Simulation summary

- Ag₂PtBr₄ [No. 64]: r²SCAN+rVV10 EFG tensor eigenvalue V_zz for Ag -4.31 ×10²¹ V/m², (V_xx − V_yy)/V_zz at the Ag site 0.04
- Ba₃NbAs₄ [No. 62]: r²SCAN+rVV10 EFG tensor eigenvalue V_zz for Nb 5.13 ×10²¹ V/m², (V_xx − V_yy)/V_zz at the Nb site 0.33, Nb quadrupolar coupling magnitude 39.7 MHz, highest NQR transition frequency for Nb 6.56 MHz
- C₁₂H₈CuN₂O₄ [No. 15]: r²SCAN+rVV10 EFG tensor eigenvalue V_zz for Cu 6.26 ×10²¹ V/m², (V_xx − V_yy)/V_zz at the Cu site 0.70, Cu quadrupolar coupling magnitude 33.3 MHz, highest NQR transition frequency for Cu 18.0 MHz
- NaTlMgBr₄ [No. 11]: r²SCAN+rVV10 EFG tensor eigenvalue V_zz for Mg 0.54 ×10²¹ V/m², (V_xx − V_yy)/V_zz at the Mg site 0.63, Mg quadrupolar coupling magnitude 2.59 MHz, highest NQR transition frequency for Mg 0.728 MHz
- CsAsO₃ [No. 14]: r²SCAN EFG tensor eigenvalue V_zz for Cs 3.13 ×10²¹ V/m², (V_xx − V_yy)/V_zz at the Cs site 0.48, Cs quadrupolar coupling magnitude 0.259 MHz, highest NQR transition frequency for Cs 0.054 MHz, EFG tensor eigenvalue V_zz for As -18.2 ×10²¹ V/m², (V_xx − V_yy)/V_zz at the As site 0.56
- strontium fluoride (SrF₂) [No. 62]: r²SCAN EFG tensor eigenvalue V_zz for Sr -4.42 ×10²¹ V/m², (V_xx − V_yy)/V_zz at the Sr site 0.73, Sr quadrupolar coupling magnitude 32.6 MHz, highest NQR transition frequency for Sr 5.19 MHz
- Rb₂CaPbSb₂ [No. 72]: r²SCAN+rVV10 EFG tensor eigenvalue V_zz for Rb -0.95 ×10²¹ V/m², (V_xx − V_yy)/V_zz at the Rb site 0.86, Rb quadrupolar coupling magnitude 3.06 MHz, highest NQR transition frequency for Rb 1.71 MHz, EFG tensor eigenvalue V_zz for Ca -1.13 ×10²¹ V/m², (V_xx − V_yy)/V_zz at the Ca site 0.53
- zinc oxide (ZnO) [No. 61]: r²SCAN EFG tensor eigenvalue V_zz for Zn 4.67 ×10²¹ V/m², (V_xx − V_yy)/V_zz at the Zn site 0.17, Zn quadrupolar coupling magnitude 13.8 MHz, highest NQR transition frequency for Zn 4.11 MHz, EFG tensor eigenvalue V_zz for O -1.50 ×10²¹ V/m², (V_xx − V_yy)/V_zz at the O site 0.25; vs measured: ZnO (P63mc): quadrupole coupling 2.406 MHz (for Zn, for ⁶⁷Zn, at 296 K, by nuclear magnetic resonance, on a single crystal)
- Ba₂Cu₆As₃ [No. 189]: r²SCAN EFG tensor eigenvalue V_zz for Ba 0.29 ×10²¹ V/m², (V_xx − V_yy)/V_zz at the Ba site 0.00, Ba quadrupolar coupling magnitude 1.68 MHz, highest NQR transition frequency for Ba 0.838 MHz, EFG tensor eigenvalue V_zz for As 4.43 ×10²¹ V/m², (V_xx − V_yy)/V_zz at the As site 0.28
- CaYRh₂As₂ [No. 164]: r²SCAN EFG tensor eigenvalue V_zz for Rh 6.76 ×10²¹ V/m², (V_xx − V_yy)/V_zz at the Rh site 0.00, EFG tensor eigenvalue V_zz for As 4.65 ×10²¹ V/m², (V_xx − V_yy)/V_zz at the As site 0.00, As quadrupolar coupling magnitude 34.9 MHz, highest NQR transition frequency for As 17.5 MHz
- vanadium(IV) carbonate (V(CO₃)₂) [No. 14]: r²SCAN+U EFG tensor eigenvalue V_zz for V 6.69 ×10²¹ V/m², (V_xx − V_yy)/V_zz at the V site 0.32, V quadrupolar coupling magnitude 8.41 MHz, highest NQR transition frequency for V 1.78 MHz, EFG tensor eigenvalue V_zz for C 2.62 ×10²¹ V/m², (V_xx − V_yy)/V_zz at the C site 0.34
- Ba₂TmSbO₆ [No. 225]: r²SCAN EFG tensor eigenvalue V_zz for Ba 0.00 ×10²¹ V/m², EFG tensor eigenvalue V_zz for Tm 0.00 ×10²¹ V/m², EFG tensor eigenvalue V_zz for Sb 0.00 ×10²¹ V/m², EFG tensor eigenvalue V_zz for O 6.81 ×10²¹ V/m², (V_xx − V_yy)/V_zz at the O site 0.00, O quadrupolar coupling magnitude 4.21 MHz
- LaPdAg₂In₄ [No. 166]: r²SCAN EFG tensor eigenvalue V_zz for La 0.81 ×10²¹ V/m², (V_xx − V_yy)/V_zz at the La site 0.00, La quadrupolar coupling magnitude 4.04 MHz, highest NQR transition frequency for La 0.867 MHz, EFG tensor eigenvalue V_zz for Pd -2.05 ×10²¹ V/m², (V_xx − V_yy)/V_zz at the Pd site 0.00
- Sr2Zn3AlSn4 [P-4m2]: r²SCAN EFG tensor eigenvalue V_zz for Sr 1.29 ×10²¹ V/m², (V_xx − V_yy)/V_zz at the Sr site 0.17, Sr quadrupolar coupling magnitude 9.53 MHz, highest NQR transition frequency for Sr 1.59 MHz, EFG tensor eigenvalue V_zz for Al -1.42 ×10²¹ V/m², (V_xx − V_yy)/V_zz at the Al site 0.00
- La₈Sn₅Sb [No. 82]: r²SCAN EFG tensor eigenvalue V_zz for Sb 7.71 ×10²¹ V/m², (V_xx − V_yy)/V_zz at the Sb site 0.00, Sb quadrupolar coupling magnitude 101 MHz, highest NQR transition frequency for Sb 30.4 MHz
- CuFeRhS₄ [No. 91]: r²SCAN EFG tensor eigenvalue V_zz for Cu -0.68 ×10²¹ V/m², (V_xx − V_yy)/V_zz at the Cu site 0.67, Cu quadrupolar coupling magnitude 3.61 MHz, highest NQR transition frequency for Cu 1.93 MHz, EFG tensor eigenvalue V_zz for Fe -13.3 ×10²¹ V/m², (V_xx − V_yy)/V_zz at the Fe site 0.01
- MnTa₂(P₂O₇)₃ [No. 14]: r²SCAN+U EFG tensor eigenvalue V_zz for Mn 1.95 ×10²¹ V/m², (V_xx − V_yy)/V_zz at the Mn site 0.73, Mn quadrupolar coupling magnitude 15.6 MHz, highest NQR transition frequency for Mn 4.32 MHz, EFG tensor eigenvalue V_zz for Ta -4.73 ×10²¹ V/m², (V_xx − V_yy)/V_zz at the Ta site 0.86
- Na2Cu2Zr3S8 [C2/m]: r²SCAN EFG tensor eigenvalue V_zz for Na -0.053 ×10²¹ V/m², (V_xx − V_yy)/V_zz at the Na site 0.99, Na quadrupolar coupling magnitude 0.133 MHz, highest NQR transition frequency for Na 0.077 MHz, EFG tensor eigenvalue V_zz for Cu -0.71 ×10²¹ V/m², (V_xx − V_yy)/V_zz at the Cu site 0.76
- YbNb(BO₃)₂ [No. 148]: r²SCAN EFG tensor eigenvalue V_zz for Nb 9.98 ×10²¹ V/m², (V_xx − V_yy)/V_zz at the Nb site 0.14, Nb quadrupolar coupling magnitude 77.2 MHz, highest NQR transition frequency for Nb 12.8 MHz, EFG tensor eigenvalue V_zz for B 2.74 ×10²¹ V/m², (V_xx − V_yy)/V_zz at the B site 0.07
- SrPt₂Zn₂ [No. 129]: r²SCAN EFG tensor eigenvalue V_zz for Sr 0.43 ×10²¹ V/m², (V_xx − V_yy)/V_zz at the Sr site 0.00, Sr quadrupolar coupling magnitude 3.17 MHz, highest NQR transition frequency for Sr 0.528 MHz
- Cu₆In [No. 148]: r²SCAN EFG tensor eigenvalue V_zz for Cu -1.60 ×10²¹ V/m², (V_xx − V_yy)/V_zz at the Cu site 0.67, Cu quadrupolar coupling magnitude 8.50 MHz, highest NQR transition frequency for Cu 4.56 MHz, EFG tensor eigenvalue V_zz for In -2.29 ×10²¹ V/m², (V_xx − V_yy)/V_zz at the In site 0.00
- Cs2ScGaS4 [Fddd]: r²SCAN+rVV10 EFG tensor eigenvalue V_zz for S 9.89 ×10²¹ V/m², (V_xx − V_yy)/V_zz at the S site 0.16, S quadrupolar coupling magnitude 16.6 MHz, highest NQR transition frequency for S 8.33 MHz
- Rb₂CeSc₂S₆ [No. 12]: r²SCAN+rVV10 EFG tensor eigenvalue V_zz for Rb -6.63 ×10²¹ V/m², (V_xx − V_yy)/V_zz at the Rb site 0.04, Rb quadrupolar coupling magnitude 21.4 MHz, highest NQR transition frequency for Rb 10.7 MHz, EFG tensor eigenvalue V_zz for Ce 8.32 ×10²¹ V/m², (V_xx − V_yy)/V_zz at the Ce site 0.02
- Co₂PaO₆ [No. 162]: r²SCAN+U EFG tensor eigenvalue V_zz for Co -5.30 ×10²¹ V/m², (V_xx − V_yy)/V_zz at the Co site 0.21, Co quadrupolar coupling magnitude 53.8 MHz, highest NQR transition frequency for Co 11.5 MHz, EFG tensor eigenvalue V_zz for O -8.04 ×10²¹ V/m², (V_xx − V_yy)/V_zz at the O site 0.07
- CaPb₂P₂ [No. 194]: r²SCAN+rVV10 EFG tensor eigenvalue V_zz for P -1.55 ×10²¹ V/m², (V_xx − V_yy)/V_zz at the P site 0.00
- Ba₂Cu₂Ga [No. 71]: r²SCAN EFG tensor eigenvalue V_zz for Ba -2.63 ×10²¹ V/m², (V_xx − V_yy)/V_zz at the Ba site 0.17, Ba quadrupolar coupling magnitude 15.0 MHz, highest NQR transition frequency for Ba 7.53 MHz, EFG tensor eigenvalue V_zz for Cu 4.26 ×10²¹ V/m², (V_xx − V_yy)/V_zz at the Cu site 0.59
- Sc₃Ru [No. 71]: r²SCAN EFG tensor eigenvalue V_zz for Ru 10.6 ×10²¹ V/m², (V_xx − V_yy)/V_zz at the Ru site 0.98, Ru quadrupolar coupling magnitude 117 MHz, highest NQR transition frequency for Ru 31.2 MHz
- La₃CSe₂ [No. 70]: r²SCAN+rVV10 EFG tensor eigenvalue V_zz for C 0.25 ×10²¹ V/m², (V_xx − V_yy)/V_zz at the C site 0.07
- Cr4WF12 [I4/mmm]: r²SCAN+U EFG tensor eigenvalue V_zz for Cr 5.07 ×10²¹ V/m², (V_xx − V_yy)/V_zz at the Cr site 0.49, Cr quadrupolar coupling magnitude 18.4 MHz, highest NQR transition frequency for Cr 9.57 MHz, EFG tensor eigenvalue V_zz for W -3.48 ×10²¹ V/m², (V_xx − V_yy)/V_zz at the W site 0.00
- CaCo₅Zn₇ [No. 44]: r²SCAN EFG tensor eigenvalue V_zz for Ca 1.96 ×10²¹ V/m², (V_xx − V_yy)/V_zz at the Ca site 0.26, Ca quadrupolar coupling magnitude 1.93 MHz, highest NQR transition frequency for Ca 0.411 MHz
- Na₃Tl₃SrI₈ [No. 166]: r²SCAN+rVV10 EFG tensor eigenvalue V_zz for Na -0.048 ×10²¹ V/m², (V_xx − V_yy)/V_zz at the Na site 0.12, Na quadrupolar coupling magnitude 0.120 MHz, highest NQR transition frequency for Na 0.060 MHz, EFG tensor eigenvalue V_zz for Tl -3.27 ×10²¹ V/m², (V_xx − V_yy)/V_zz at the Tl site 0.17
- CaIrPd [Imma]: r²SCAN EFG tensor eigenvalue V_zz for Ca -0.74 ×10²¹ V/m², (V_xx − V_yy)/V_zz at the Ca site 0.26, Ca quadrupolar coupling magnitude 0.725 MHz, highest NQR transition frequency for Ca 0.154 MHz, EFG tensor eigenvalue V_zz for Pd -11.2 ×10²¹ V/m², (V_xx − V_yy)/V_zz at the Pd site 0.38